Calculated properties

Crystal; Space group; System; Method; Remark; Result; measured
orthorhombic Nb2WMoSe8; Pmm2; +1.5% [100] uniaxial strain; r2SCAN+D3(BJ); -; "lattice parameter a 3.430 Å; lattice parameter b 12.89 Å; unit-cell edge length c 5.826 Å; ρ 7.074 g/cc; average nearest-neighbor distance 2.558 Å; shortest bond length from Nb to its first coordination sphere 2.576 Å"; -
MgCr2O4; Fd-3m; -; r2SCAN+U; -; "dNN(Mg–O) 1.97 Å; dNN(Cr–O) 2.00 Å"; -
CsBa2Cr2F11; I4/mmm; (101) surface; r2SCAN+U; -; specific surface energy 0.38 J/m2; -
rhombohedral Ag3InSnBi; R3; -; MACE-MPA-0 (machine-learned potential); "doubtful; without LO-TO splitting"; ω_max(Γ) 165 cm⁻¹; -
RbBrF6; R-3m; holes; r2SCAN + spin-orbit coupling; The holes are so heavy that they may hop rather than move in bands, which the calculation assumes; "S at carrier concentration 1e+18 cm⁻³ and T = 300 K 767 μV K⁻¹; S at carrier concentration 1e+19 cm⁻³ and T = 300 K 569 μV K⁻¹; S at carrier concentration 1e+20 cm⁻³ and T = 300 K 372 μV K⁻¹; S at carrier concentration 1e+21 cm⁻³ and T = 300 K 181 μV K⁻¹"; -
Tm2Cu2In; P4/mbm; (100) surface, ending in Tm over Cu; r2SCAN; -; Δz of surface Tm (positive away from the slab center) -0.15 Å; -
tetragonal LaBiO4; I4_1/a; -; r2SCAN; elastically unstable; "elastic constant C11 185 GPa; elastic constant C12 113 GPa; elastic constant C13 66.7 GPa; elastic constant C33 158 GPa; elastic constant C44 26.9 GPa; elastic constant C66 19.5 GPa"; -
rhombohedral Ba3Ga(BO3)3; R-3; -; derived from the RPA on the volume (on r2SCAN's orbitals); -; RPA mass density 5.23 g/cc; -
K2CuGa3Se6; C2/c; -; r2SCAN+rVV10; -; calculated smallest direct gap 1.66 eV; -
triclinic Sc2NbO5; P1; -; r2SCAN; -; cell volume per atom 11.7 Å3/atom; -
trigonal TlTbMgBr6; P-31c; -; r2SCAN+rVV10 shifted to the HSE06 gap; 4f levels left out; "energy at which direct absorption first reaches 1 per micrometre 4.82 eV; calculated blueshift of the absorption onset from the bandgap 0.35 eV; energy at which direct absorption first reaches 10 per micrometre 4.97 eV; α at 589 nm (direct transitions only) 0.00 per μm; theoretical maximum power conversion efficiency of a 0.5 μm thick solar cell from direct absorption 0.0 %"; -
Ta3Ni4; I4/mmm; +0.8% biaxial strain in the (110) plane; PBEsol; -; "density of electronic states g(E) within roughly 0.2 eV on either side of the Fermi level 0.515 states/eV per atom; ΔE vs. the undeformed cell 2.317 meV per atom; mean in-plane stress σ∥ (positive = tensile) 3.353 GPa"; -
orthorhombic Ba3PtAu; Cmmm; -; r2SCAN; -; "unscreened Drude plasma frequency ħω_p 1.89 eV; smallest principal Drude plasma energy ħω_p 1.73 eV; lowest plasmon energy 2.55 eV; photon-energy span of the clear window above the plasmon 0.00 eV; Q_LSP (−ε′/ε″) at 633 nm 0.52; solar absorptance of an opaque sample 50 %"; -
alpha-BaCu2Se2; -; nitrogen on the selenium site, 4c position, (x, y, z) = (0.34, 0.25, 0.46), growth chemical potentials minimizing the defect's E_form; r2SCAN with HSE06 band edges; further charges may be stable; formation energy E_f of the defect with charge -1 for a Fermi level at the top of the valence band 4.19 eV; -
tetragonal ZrNbV2Ge2; P4mm; hafnium on the niobium site, sublattice concentration 1/4; r2SCAN; -; "lattice parameter a 3.659 Å; unit-cell edge length c 7.254 Å; doped-site bond distance d_avg, averaged over the 5 nearest neighbours 2.744 Å; relative change in volume per atom 0.802 %"; -
monoclinic Sr2BiScO6; P2_1/c; strontium antisite on the scandium site; r2SCAN with HSE06 band edges; further charges may be stable; 300 K emission peak width (FWHM) for capture of a CBM electron by the 0 charge state 0.70 eV; -
tetragonal HfAg4; I4/m; -; r2SCAN; -; "C_abs/V of a small sphere in water (400–700 nm) 17 μm²/μm³; C_abs/V of a small sphere in water (700–1350 nm) 3.2 μm²/μm³"; -
tetragonal La2Rh4Sn3As; P-4m2; -; r2SCAN; -; "CIELAB lightness 74; a* (CIELAB colour) -2; b* value 5; colour coordinate C* (CIELAB) 5"; -
hexagonal Pt2ZrAl; P6_3/mmc; -; r2SCAN; -; "reflection dip wavelength λ_dip 600 nm; reflectance at the dip 36 %"; -
orthorhombic YLu3Zr2P6; Amm2; +1.5% biaxial strain in (010), no Poisson relaxation; PET-OMAD-S (machine-learned potential); -; lowest zone-center optical phonon frequency (negative if imaginary) 52.67 cm⁻¹; -
rhombohedral Ag3WO3F3; R3; -; r2SCAN shifted to the HSE06 gap; -; "refractive index extrapolated to infinite wavelength 1.98; ε∞ 3.91; real part of the complex refractive index at 589 nm 2.03; Δn (long-wavelength limit) 0.166; Δn(589 nm) 0.194; constringence 23"; -
Ba3CdCo2O6; C2; -; r2SCAN+U; -; "ρ 5.78 g/cc; decomposition energy (negative if stable) 30 meV per atom"; -
Sr2CuTeO6; I4/m; -; r2SCAN; the magnetic order is undecided; magnetic moment 0.10 μB/atom; -
Cu2O(SeO3); P-1; -; r2SCAN+rVV10; -; "maximum local magnetic moment 0.60 μB; magnetization 0.00 T; energetic preference for ferromagnetism over the lowest-lying alternative ordering -48.9 meV per magnetic atom"; "Cu2O(SeO3) (cubic chiral, P213): ordered moment 0.92 μB (for Cu, 20 K, neutron powder diffraction); Cu2O(SeO3) (P213): saturation moment per atom 0.1429 μB (single crystal, 2 K, SQUID magnetometry)"
La9In3C2; P-3m1; neutral In vacancy (site 2 of 2), 28-atom cell; r2SCAN; -; density of electronic states g(E) within roughly 0.4 eV on either side of the Fermi level 0.857 states/eV per atom; -
Zn3HgSSe3; Pm; -; PBE0-1/3; -; calculated band gap 2.86 eV; -
tetragonal AgIr2Cu; P4/mmm; -; OFR2; -; calculated band gap 0.00 eV; -
YIr2 on H-terminated diamond(100); -; -; r2SCAN; -; interfacial energy 1.96 J/m2; -
hexagonal Y3Mg3AuZn2; P-62m; -; r2SCAN; -; "Y 4d contribution to N(EF) in states per eV per Y atom 1.60; Au 5d contribution to N(EF) in states per eV per Au atom 0.049; Zn 3d contribution to N(EF) in states per eV per Zn atom 0.014"; -
monoclinic Ca3La6BC2Sn3; C2/m; -; r2SCAN; -; "lattice parameter a 12.63 Å; lattice parameter b 7.381 Å; unit-cell edge length c 8.981 Å; ρ 5.334 g/cc; average nearest-neighbor distance 2.777 Å; lattice parameter β (conventional cell) 90.88 degrees"; -
tetragonal KGe; I4_1/acd; -; r2SCAN; -; "per-atom electron population of the occupied K(3p) states 6.0; band center ε_3p − E_VBM of occupied K states -15.01 eV; per-atom electron population of the occupied Ge(4s) states 1.6; band center ε_4s − E_VBM of occupied Ge states -7.00 eV; per-atom electron population of the occupied Ge(4p) states 3.0; band center ε_4p − E_VBM of occupied Ge states -1.58 eV"; -
rhombohedral Mg4Au3Ga; R-3m; -; LDA; -; density of electronic states g(E) within roughly 0.2 eV on either side of the Fermi level 0.288 states/eV per atom; -